Calculated properties

When rhombohedral Sb2 Si1 Te4 [R-3m] is calculated with HSE06+D3, the formation enthalpy is -0.03 eV per atom.
When NiBi3 [Pnma] is calculated with r2SCAN+rVV10, the formation enthalpy is 0.01 eV per atom. When it is measured, the formation enthalpy is -8.001 kJ/mol (298.15 K, solution calorimetry in liquid Bi).
When monoclinic C34H28CaN2O8P2 [C2] is calculated with r2SCAN+rVV10, the formation enthalpy is -0.35 eV per atom.
We ran r2SCAN+rVV10 on monoclinic Cu1 N1 O6 W1 [P2_1] and found that its formation enthalpy is -1.18 eV per atom.
We ran r2SCAN+rVV10 on C8H8Br2F2 [P21/c] and found that its formation enthalpy is -0.19 eV per atom.
When MgGaAl2 [P4/mmm] is calculated with r2SCAN, the formation enthalpy is 0.00 eV per atom.
We ran SevenNet-l3i5 (machine-learned potential) on tetragonal mercuric oxide and found that its formation enthalpy is -0.14 eV per atom. In experiments on HgO (Pnma), the formation enthalpy is -21.62 kcal/mol (yellow form).
We ran r2SCAN on rhombohedral C6 Mg1 N6 O6 Sr2 [R-3] and found that its formation enthalpy is -1.34 eV per atom.
We ran HSE06 on tetragonal Al2 Ca1 Te4 [I422] and found that its formation enthalpy is -0.91 eV per atom.
We ran MACE-MPA-0+D3(BJ) (machine-learned potential) on rhombohedral C2 In1 K1 O6 [R-3] and found that its formation enthalpy is -1.81 eV per atom.
We ran r2SCAN+rVV10 on rhombohedral Ca1 Li4 Sb2 [R-3m] and found that its formation enthalpy is -0.88 eV per atom.
When tetragonal Au1 Ga5 Ru4 [P4/mmm] is calculated with r2SCAN, the formation enthalpy is -0.29 eV per atom.
When tetragonal TiS (titanium monosulfide) [I4_1md] is calculated with r2SCAN, the formation enthalpy is -1.64 eV per atom. Measurements on TiS (P63/mmc) find a formation enthalpy of -65 kcal/mol (298 K).
We ran r2SCAN+U on monoclinic Fe3 Li2 O14 P4 [P2_1/c] and found that its formation enthalpy is -2.34 eV per atom.
When rhombohedral Si4 Ti7 [R-3m] is calculated with MACE-MPA-0 (machine-learned potential), the formation enthalpy is -0.59 eV per atom.
We ran r2SCAN+rVV10 on monoclinic I5 La1 O16 V1 [P2_1/c] and found that its formation enthalpy is -1.09 eV per atom.